DFT results

crystal & symmetry & system & functional & result & lab value \\
\hline
HfSc2CaS6 & R3 & - & r²SCAN + SOC & Δ_SO 0.12 eV; magnitude of the valence-band spin splitting 0.00 meV; valence-band spin-splitting coefficient α 0.05 eV Å; conduction band spin-splitting energy 24 meV & - \\
La4AsP2S & Imma & - & r²SCAN+rVV10 & formation enthalpy -2.03 eV per atom & - \\
ordered RbI0.25Br0.5Cl0.25 & Imma & - & r²SCAN+rVV10 & distance to the convex hull 20 meV per atom; energy of cohesion 3.10 eV per atom; ρ 3.35 g/cm³; formation energy per atom including spin-orbit coupling -1.965 eV per atom & - \\
KHClF & Ima2 & - & r²SCAN & atomic volume 19.4 Å^3/atom & - \\
α-PbO & P4/nmm & - & LDA & theoretical minimum direct energy gap 2.126 eV & smallest direct gap 2.84 eV (300 K, optical absorption) \\
Ag5Sc4Sr & P4/mmm & - & r²SCAN & bare plasma frequency ω_pl 4.06 eV; v_F,rms 4.44 ×10⁵ m/s; bulk resistivity × electron mean free path 14.0 ×10⁻¹⁶ Ω m²; smallest principal plasma frequency 2.61 eV; ħω_p (max) 4.62 eV; best-axis ρλ 11.1 ×10⁻¹⁶ Ω m² & - \\
MoHf22MgO24N16 & Pmm2 & - & r²SCANh & net spin moment 0.00 μB/atom & - \\
ordered BeTe0.5Se0.5 & Pna21 & hydrogen interstitial defect & the study of a defect (r²SCAN, against HSE06's band edges) & ΔE_f of the defect at midgap under optimal growth conditions for its formation 1.66 eV & - \\